DFT results

When LiLuF4 [I41/a] is calculated with rev-vdW-DF2, the aggregate shear modulus is 34.5 GPa, the polycrystalline elastic modulus E is 91.5 GPa, the isotropic Poisson's ratio is 0.325, the elastic constant C$_{11}$ is 130 GPa, the elastic constant C$_{12}$ is 54.5 GPa and the elastic constant C$_{13}$ is 63.6 GPa.
We ran r2SCAN+D4 on CoSb3 [Im-3] and found that its aggregate shear modulus is 67.4 GPa, its polycrystalline elastic modulus E is 164 GPa, its isotropic Poisson's ratio is 0.214, its elastic constant C$_{11}$ is 207 GPa, its elastic constant C$_{12}$ is 39.5 GPa and its elastic constant C$_{13}$ is 39.5 GPa. As measured, it has a shear modulus of 57 GPa (skutterudite, 298 K, 95% dense), a Young's modulus of 148 GPa (ultrasound and nanoindentation) and a Poisson's ratio of 0.23 (skutterudite, 298 K, 99% dense).
When beta1-trinickel silicide is calculated with AM05, the aggregate shear modulus is 120 GPa, the polycrystalline elastic modulus E is 309 GPa, the isotropic Poisson's ratio is 0.289, the elastic constant C$_{11}$ is 355 GPa, the elastic constant C$_{12}$ is 190 GPa and the elastic constant C$_{13}$ is 190 GPa. In experiments on it, the Young's modulus is 139.3 GPa.
When beryllium [P6$_3$/mmc] is calculated with B3LYP, the aggregate shear modulus is 163 GPa, the polycrystalline elastic modulus E is 340 GPa, the isotropic Poisson's ratio is 0.0443, the elastic constant C$_{11}$ is 310 GPa, the elastic constant C$_{12}$ is 23.7 GPa and the elastic constant C$_{13}$ is 17.2 GPa. In the lab, it shows a shear modulus of 151 GPa (single crystal, Hill average of measured single-crystal constants), a Young's modulus of 290 GPa (293 K), a Poisson's ratio of 0.05 (293 K), a C11 of 292 GPa (hcp, 298 K), a C12 of 26.7 GPa (single crystal, 298 K, adiabatic) and a C13 of 14 GPa (single crystal, 298 K, adiabatic).
We ran r2SCAN0 on zircon-type holmium orthovanadate and found that its aggregate shear modulus is 59.5 GPa, its polycrystalline elastic modulus E is 158 GPa, its isotropic Poisson's ratio is 0.329, its elastic constant C$_{11}$ is 282 GPa, its elastic constant C$_{12}$ is 53.7 GPa and its elastic constant C$_{13}$ is 96.1 GPa. In the lab, HoVO4 (I41/amd) shows a C11 of 246.4 GPa.
When AlTi$_4$N$_3$ MAX phase is calculated with r2SCAN+D3, the aggregate shear modulus is 170 GPa, the polycrystalline elastic modulus E is 405 GPa, the isotropic Poisson's ratio is 0.193, the elastic constant C$_{11}$ is 450 GPa, the elastic constant C$_{12}$ is 111 GPa and the elastic constant C$_{13}$ is 113 GPa. Experimentally, it has a shear modulus of 127 GPa (polycrystal, under 1 vol% TiN), a Young's modulus of 310 GPa (polycrystal, 295 K, ultrasonic pulse-echo) and a Poisson's ratio of 0.22.
When lithium iodide [Fm$\bar{3}$m] is calculated with DFT (r2SCAN), the aggregate shear modulus is 12.8 GPa, the polycrystalline elastic modulus E is 31.6 GPa, the isotropic Poisson's ratio is 0.238, the elastic constant C$_{11}$ is 34.5 GPa, the elastic constant C$_{12}$ is 12.9 GPa and the elastic constant C$_{13}$ is 12.9 GPa. In experiments on it, the shear modulus is 10.89 GPa (rock salt, single crystal, 295 K, Hill average of single-crystal constants, ultrasonic pulse), the Young's modulus is 27.45 GPa (NaCl structure, polycrystal, 298 K, Voigt-Reuss-Hill average of single-crystal constants, from single-crystal elastic constants), the Poisson's ratio is 0.261 (rock salt, single crystal, 295 K, Hill average of single-crystal constants, ultrasonic pulse), the C11 is 28.5 GPa (single crystal, 298 K) and the C12 is 14 GPa (single crystal, 298 K).
We ran RPBE on bismuth zinc oxyborate [Pba2] and found that its aggregate shear modulus is 40.4 GPa, its polycrystalline elastic modulus E is 102 GPa, its isotropic Poisson's ratio is 0.263, its elastic constant C$_{11}$ is 134 GPa, its elastic constant C$_{12}$ is 38.1 GPa and its elastic constant C$_{13}$ is 45.8 GPa.
When pyrochlore lanthanum zirconate is calculated with DFT (PBE), the aggregate shear modulus is 83.0 GPa, the polycrystalline elastic modulus E is 212 GPa, the isotropic Poisson's ratio is 0.275, the elastic constant C$_{11}$ is 263 GPa, the elastic constant C$_{12}$ is 103 GPa and the elastic constant C$_{13}$ is 103 GPa. Experimentally, it has a shear modulus of 94.2 GPa (pyrochlore, ceramic, 298 K, fully dense value, ultrasonic pulse-echo), a Young's modulus of 236.2 GPa (polycrystal, 95.5% dense, pulse-echo) and a Poisson's ratio of 0.268 (pyrochlore, 298 K, ultrasonic pulse-echo).
When delta′-LiAl$_3$ [Pm$\bar{3}$m] is calculated with PBE+D3, the aggregate shear modulus is 49.8 GPa, the polycrystalline elastic modulus E is 121 GPa, the isotropic Poisson's ratio is 0.217, the elastic constant C$_{11}$ is 146 GPa, the elastic constant C$_{12}$ is 34.1 GPa and the elastic constant C$_{13}$ is 34.1 GPa.
We ran DFT (r2SCAN) on Co2SiO4 [Pnma] and found that its aggregate shear modulus is 62.9 GPa, its polycrystalline elastic modulus E is 166 GPa, its isotropic Poisson's ratio is 0.318, its elastic constant C$_{11}$ is 198 GPa, its elastic constant C$_{12}$ is 104 GPa and its elastic constant C$_{13}$ is 109 GPa. Measurements on Co2SiO4 (Pnma) find a shear modulus of 62 GPa (olivine, single crystal, 298 K, isotropic average) and a Poisson's ratio of 0.316 (olivine, single crystal, 298 K, Hill average of single-crystal constants, resonance).
When cubic strontium fluoride is calculated with rev-vdW-DF2, the aggregate shear modulus is 34.1 GPa, the polycrystalline elastic modulus E is 88.1 GPa, the isotropic Poisson's ratio is 0.292, the elastic constant C$_{11}$ is 122 GPa, the elastic constant C$_{12}$ is 44.8 GPa and the elastic constant C$_{13}$ is 44.8 GPa. Experiment gives it a shear modulus of 35 GPa, a Young's modulus of 89.8 GPa (260 K, Hill average of single-crystal elastic constants), a Poisson's ratio of 0.287 (300 K, Hill average of single-crystal elastic constants), a C11 of 124.8 GPa (298 K, ultrasonic pulse superposition) and a C12 of 44.6 GPa (at room temperature, on a single crystal).